DFT results

Mn(NH2)2 in C2/c was studied in r2SCAN+rVV10, where its energy of formation equals -0.4 eV per atom.
Within r2SCAN, ZrBeZn in P63mc is found to have an energy of formation of -0.3 eV per atom.
Si3Br7 in R-3 was studied in r2SCAN+rVV10, where its net moment equals 0.0 μB per atom.
Within r2SCAN, Ba2PbWO6 in R-3 is found to have a mean electron mass of 0.70 electron masses.
Within PBE, Gd3GaO6 in Cmc21 is found to have a net moment of 0.0 μB per atom.
KSeO3 in P321 was studied in diffusion Monte Carlo on cohesion (with LDA's fixed nodes, against r2SCAN), where its correction by diffusion Monte Carlo to the cohesive energy equals -0.13 eV per atom.
the (100) TiSi surface in Cmmm (film thickness 16.3 Å) was studied in PBE (remark: doubtful: it includes the strain energy of another functional's geometry), where its surface energy equals 1.4 J/m².
Within PET-OMat-S (machine-learned potential), TiWRuC in P63mc (remark: without LO-TO splitting) is found to have a top optical phonon of 668 cm⁻¹.
Measurements on unstrained SnS2 (CdI2 type (C6), P-3m1) find a smallest direct gap of 2.88 eV (direct transition, optical absorption). Within B3LYP, berndtite (SnS2) in P-3m1 (ε_biax = -1.5% in the (0001) plane) is found to have a calculated smallest direct gap of 3.100 eV.
Within r2SCAN+U, FeReSiO7 in R3 is found to have a density of 3.81 g/cm³.
CaTi2N2Cl4 in C2/m was studied in G0W0 with the Bethe-Salpeter equation (from r2SCAN), where its energy of the lowest direct exciton by G0W0 and the Bethe-Salpeter equation equals 2.84 eV and its calculated binding energy of the exciton that the optical gap counts equals 0.97 eV.
Al3AsSb2 in P3m1 was studied in PET-OMAD-S (machine-learned potential), where its elastic constant C44 equals 26.15 GPa, its Poisson's ratio (Hill average) equals 0.270, its Vickers hardness (empirical estimate) equals 4.448 GPa, its longitudinal speed of sound in a polycrystal equals 4.778 km/s, its transverse speed of sound in a polycrystal equals 2.682 km/s and its elastic Debye temperature equals 296.2 K.
SnSe, doped with 10^20.2 cm⁻³ Na, grown at 500 °C with anion share 0 was studied in VASP (PBEsol), where its log10 of the holes per cm³ equals 20.19, its log10 of the compensating charge per cm³ equals 18.04 and its supersaturation equals -0.0308 eV.
LiMgAgC4 in Cm was studied in r2SCAN, where its volume equals 16 Å³ per atom.
Tl2(C3H6)(B12H12) in P1 was studied in r2SCAN+rVV10, where its volume equals 9 Å³ per atom.
ZnGa3AsTe4 in P1 was studied in HSE06, where its calculated band gap equals 1.8 eV.
Within r2SCAN+rVV10, RbAu3S2 in Cmcm is found to have a density of 7.10 g/cm³ and a cohesive energy of 3.50 eV/atom.
Within r2SCAN+rVV10, Cs3LaCl6 in Fm-3m (remark: without LO-TO splitting) is found to have a top optical phonon of 282 cm⁻¹.
Within LDA, PbCd5Se5Te in Cm is found to have a calculated smallest direct gap of 1.125 eV.
Within Stillinger-Weber (force field), Zn2SSe in P3m1 (ε_biax = -0.8% in the (0001) plane) is found to have a lowest optical phonon at the zone centre (negative if imaginary) of 97.99 cm⁻¹.
When HfO2 (phase not stated) is measured, the surface electron affinity is 2.5 eV. The (010) surface of monoclinic HfO2 in P21/c (10.4 Å film) was studied in PBE, where its surface electron affinity equals 1.9 eV.
Ca5NiZn2 in Fmmm was studied in r2SCAN, where its density equals 2.90 g/cm³, its energy above competing phases equals 12 meV/atom, its cohesive energy equals 2.39 eV/atom and its states at Fermi level equals 0.80 per eV per atom.
Measurements on Sc (P63/mmc) find a shear modulus of 29.4 GPa (298 K), a Young's modulus of 79 GPa, a C11 of 99.3 GPa (single crystal) and a C12 of 39.7 GPa (295 K, measured values compiled by Hearmon). Within PBEsol, hcp Sc is found to have a density of states within about 0.2 eV of the Fermi level of 1.937 states/eV per atom, a mean Fermi velocity of 2.360 10⁵ m/s, a shear modulus (Hill average) of 34.40 GPa, a Young's modulus (Hill average) of 85.98 GPa, an elastic constant C11 of 106.8 GPa and an elastic constant C12 of 39.11 GPa.
Within LDA, MoRe3Al2B4 in Amm2 is found to have a depth of absorption at 30.4 nm by TDDFT of 27.8 nm, a depth of absorption at 58.4 nm by TDDFT of 6.9 nm, a reflectance at 30.4 nm by TDDFT of 0.63 % and a reflectance at 58.4 nm by TDDFT of 37.5 %.
Li5SbO5 in C2/m was studied in PBEsol, where its static permittivity equals 11.
Within r2SCAN+U+rVV10, Na2Mn5Cl12 in Pm (remark: the magnetic order is undecided) is found to have a largest atomic moment of 4.51 μB, a magnetisation of 0.62 T and a lead of parallel spins over the best other order of 0.0 meV per magnetic atom.
Within PBE, AlInN2 in R-3m (remark: doubtful) is found to have a hole mass (harmonic mean over directions) of 0.710 m_e.
Within PBE, TiNbTaAl5 in P4/mmm is found to have a volume of 16 Å³ per atom.
B2 CoAl (9 GPa) was studied in PBEsol (remark: without LO-TO splitting), where its top optical phonon equals 368 cm⁻¹.
Experiment gives unstrained BaO2 (I4/mmm) a volume of 16.33 Å³/atom (diffraction). tetragonal BaO2 in I4/mmm (+1.2% biaxial strain in the (001) plane) was studied in PBEsol, where its volume equals 16 Å³ per atom.
In3NbTe4 in I-43m was studied in r2SCAN, where its density equals 5.55 g/cm³, its energy above competing phases equals 210 meV/atom and its cohesive energy equals 3.12 eV/atom.
wurtzite SnC in P63mc (ε_biax = +0.75% in the (0001) plane) was studied in PBE (remark: doubtful), where its static permittivity equals 15.